Computed values

With r2SCAN, we obtain for La3CrIn3Ge2 (No. 189) an energy above the convex hull of 23 meV per atom, a cohesive energy of 4.04 eV per atom, a density of states at the Fermi level of 0.33 per eV per atom, a Sommerfeld parameter γ from the bare DOS at E_F of 6.93 mJ/(mol K²) and a density of 7.00 g cm⁻³.

Calculations on Ba4PtGa3 (No. 25) with r2SCAN yield an energy above the convex hull of 44 meV per atom, a cohesive energy of 3.36 eV per atom, a density of states at the Fermi level of 0.98 per eV per atom, a Sommerfeld parameter γ from the bare DOS at E_F of 18.48 mJ/(mol K²), a density of 5.88 g cm⁻³ and a SOC-corrected formation energy of -0.560 eV per atom.

Calculations on Ta3CrB8 (No. 191) with r2SCAN yield an energy above the convex hull of 48 meV per atom, a cohesive energy of 7.03 eV per atom, a density of states at the Fermi level of 0.22 per eV per atom, a Sommerfeld parameter γ from the bare DOS at E_F of 6.4 mJ/(mol K²), a density of 10.66 g cm⁻³ and a SOC-corrected formation energy of -0.615 eV per atom.

Calculations on Cu10Sn3 with Pt on 10 of 20 Cu sites and Bi on 1 of 6 Sn sites with r2SCAN (remark: it fails the test of stability) yield a relative volume of formation of -8.04 %, a formation energy (E_form) of -0.2381 eV/atom and an E_hull (compound itself excluded from the hull) of 0.1282 eV/atom.

Calculations on MgTaRh2 (No. 225) with r2SCAN yield an energy above the convex hull of 24 meV per atom, a cohesive energy of 5.74 eV per atom, a density of states at the Fermi level of 0.72 per eV per atom, a Sommerfeld parameter γ from the bare DOS at E_F of 6.80 mJ/(mol K²), a density of 11.2 g cm⁻³ and a SOC-corrected formation energy of -0.609 eV per atom.

With r²SCAN+rVV10, we obtain for amorphous boron silicon phosphorus oxide (B0.53Si0.41P0.06O1.765) (remark: a learned potential made the glass; the cells have voids) a vibrational contribution to the entropy at 300 K of 1.67 k_B per atom and a ZPVE of 118 meV per atom.

Calculations on Ga7Sn6 (No. 166) with r2SCAN yield an energy above the convex hull of 205 meV per atom, a cohesive energy of 2.83 eV per atom, a density of states at the Fermi level of 0.39 per eV per atom, a Sommerfeld parameter γ from the bare DOS at E_F of 12.0 mJ/(mol K²), a density of 6.74 g cm⁻³ and a SOC-corrected formation energy of 0.208 eV per atom.

Calculations on the FeSb2 phase with r2SCAN yield a relative volume of formation of -16.2 %, a formation energy (E_form) of 23.13 kJ/mol, an E_hull (compound itself excluded from the hull) of 23.1 kJ/mol, an E of 145 GPa, a bulk modulus of 78 GPa and a shear modulus G of 61 GPa.

Calculations on ordered RhIn0.25Al0.75 (No. 123) with PBEsol+DMFT yield a γ_el of 2.052 mJ/(mol K²).

Calculations on Sr4ZnFe3O12 (Im-3m) with r²SCAN+U yield an energy above the convex hull of 31 meV per atom, a density of states at the Fermi level of 0.28 per eV per atom, a Sommerfeld parameter γ from the bare DOS at E_F of 13.0 mJ/(mol K²) and a density of 5.61 g cm⁻³.

Calculations on Gd4B4O11F2 (No. 15) with r2SCAN yield a constant-volume heat capacity (Cv, 50 K) of 57 J/(mol K), a constant-volume heat capacity (Cv, 100 K) of 145 J/(mol K), a constant-volume heat capacity (Cv, 200 K) of 269 J/(mol K), a constant-volume heat capacity (Cv, 298 K) of 344 J/(mol K), a constant-volume heat capacity (Cv, 600 K) of 454 J/(mol K) and a constant-volume heat capacity (Cv, 1000 K) of 494 J/(mol K).

With r2SCAN, we obtain for ScV6Ga6 (Immm) an energy above the convex hull of 122 meV per atom, a cohesive energy of 4.06 eV per atom, a density of states at the Fermi level of 0.56 per eV per atom, a Sommerfeld parameter γ from the bare DOS at E_F of 17.2 mJ/(mol K²) and a density of 6.22 g cm⁻³.

Calculations on Ta3B2 (No. 127) with r²SCAN, harmonic, at constant volume yield a harmonic heat capacity C_V at 298 K (r2SCAN) of 100.0 J/(mol K).

Calculations on a (0001) thin film of CrCo3 (thickness ≈ 8 Å, Fe substituted for the outermost Co) with PBEsol+DMFT yield a γ_el of 42.84 mJ/(mol K²).

Calculations on Rb3Pu3SnTe8 (R-3m) with r²SCAN+rVV10 yield an energy above the convex hull of 55 meV per atom, a cohesive energy of 3.63 eV per atom, a density of states at the Fermi level of 0.63 per eV per atom, a Sommerfeld parameter γ from the bare DOS at E_F of 22.1 mJ/(mol K²), a density of 5.89 g cm⁻³ and a SOC-corrected formation energy of -1.144 eV per atom.

With r2SCAN, we obtain for CrB-type YGe an energy above the convex hull of 0.0 meV per atom, a cohesive energy of 4.98 eV per atom, a density of states at the Fermi level of 0.44 per eV per atom, a Sommerfeld parameter γ from the bare DOS at E_F of 2.10 mJ/(mol K²) and a density of 5.90 g cm⁻³.

Calculations on Co2PtNi2Al5 (No. 99) (P4mm configuration, 27% heteroatomic pairs) with PBEsol+DMFT yield a γ_el of 13.88 mJ/(mol K²).

With PBEsol+DMFT, we obtain for MgZr2Rh (No. 99) (4.5 GPa) a γ_el of 3.824 mJ/(mol K²).

With r2SCAN, we obtain for Pd3Cu2In2 (No. 12) an energy above the convex hull of 67 meV per atom, a cohesive energy of 3.91 eV per atom, a density of states at the Fermi level of 0.33 per eV per atom, a Sommerfeld parameter γ from the bare DOS at E_F of 5.39 mJ/(mol K²) and a density of 10.38 g cm⁻³.

Calculations on Ti4N (No. 221) (lattice parameters set to Zr4N values) with PBEsol+DMFT yield a γ_el of 25.085 mJ/(mol K²).

Calculations on ScMgAg4 (C2/m) with r2SCAN yield an energy above the convex hull of 33 meV per atom, a cohesive energy of 3.06 eV per atom, a density of states at the Fermi level of 0.45 per eV per atom, a Sommerfeld parameter γ from the bare DOS at E_F of 6.42 mJ/(mol K²) and a density of 7.61 g cm⁻³.

Calculations on NbAs2 (No. 12) with PBEsol+DMFT yield a γ_el of 0.549 mJ/(mol K²). Measurements on it find a Sommerfeld coefficient of 0.45 mJ/(mol K²) (from the specific heat, on a single crystal).

With r²SCAN+rVV10, we obtain for InGeSe (No. 166) a vib. entropy (50 K) of 17.4 J/(mol K), a vib. entropy (100 K) of 44.4 J/(mol K), a vib. entropy (200 K) of 85.5 J/(mol K), a vib. entropy (298 K) of 113.1 J/(mol K), a vib. entropy (600 K) of 164.1 J/(mol K) and a vib. entropy (1000 K) of 201.9 J/(mol K).

With r2SCAN, we obtain for V4W5 (No. 12) an energy above the convex hull of 0.0 meV per atom, a cohesive energy of 6.59 eV per atom, a density of states at the Fermi level of 0.68 per eV per atom, a Sommerfeld parameter γ from the bare DOS at E_F of 14.49 mJ/(mol K²), a density of 14.14 g cm⁻³ and a SOC-corrected formation energy of -0.077 eV per atom.

Calculations on BaPd2Si (No. 166) with r2SCAN yield an energy above the convex hull of 42 meV per atom, a cohesive energy of 4.44 eV per atom, a density of states at the Fermi level of 0.54 per eV per atom, a Sommerfeld parameter γ from the bare DOS at E_F of 5.08 mJ/(mol K²) and a density of 6.93 g cm⁻³.

With r2SCAN, we obtain for LaScS3 (No. 62) a constant-volume heat capacity (Cv, 50 K) of 29.0 J/(mol K), a constant-volume heat capacity (Cv, 100 K) of 68.5 J/(mol K), a constant-volume heat capacity (Cv, 200 K) of 104.0 J/(mol K), a constant-volume heat capacity (Cv, 298 K) of 114.5 J/(mol K), a constant-volume heat capacity (Cv, 600 K) of 122.0 J/(mol K) and a constant-volume heat capacity (Cv, 1000 K) of 123.5 J/(mol K).

Calculations on Sr2CaAl2Ge2 (No. 71) with r2SCAN yield an energy above the convex hull of 23 meV per atom, a cohesive energy of 3.53 eV per atom, a density of states at the Fermi level of 0.27 per eV per atom, a Sommerfeld parameter γ from the bare DOS at E_F of 4.55 mJ/(mol K²) and a density of 3.60 g cm⁻³.

Calculations on BiPdIrO6 (No. 102) with r2SCAN yield an energy above the convex hull of 94 meV per atom, a cohesive energy of 4.18 eV per atom, a density of states at the Fermi level of 0.26 per eV per atom, a Sommerfeld parameter γ from the bare DOS at E_F of 5.49 mJ/(mol K²), a density of 9.17 g cm⁻³ and a SOC-corrected formation energy of -0.739 eV per atom.

Calculations on B82-Zr2Al (P63/mmc) with r2SCAN yield a vib. entropy (50 K) of 7.8 J/(mol K), a vib. entropy (100 K) of 29.7 J/(mol K), a vib. entropy (200 K) of 68.1 J/(mol K), a vib. entropy (298 K) of 94.8 J/(mol K), a vib. entropy (600 K) of 144.9 J/(mol K) and a vib. entropy (1000 K) of 182.7 J/(mol K).

Calculations on Zr3Ni (No. 62) with r2SCAN yield an energy above the convex hull of 27 meV per atom, a cohesive energy of 5.63 eV per atom, a density of states at the Fermi level of 0.78 per eV per atom, a Sommerfeld parameter γ from the bare DOS at E_F of 7.32 mJ/(mol K²) and a density of 6.85 g cm⁻³.

With a learned potential, harmonic, at constant volume, on a structure that the potential relaxed and DFT didn't, we obtain for Al4AsP3 (P-43m) a harmonic heat capacity at 298 K by a learned potential of 165.6 J/(mol K).

Calculations on V2CrIr2CuGa2 (No. 115) (lattice parameters set to Ti2CrIr2CuGa2 values) with PBEsol+DMFT yield a γ_el of 15.392 mJ/(mol K²).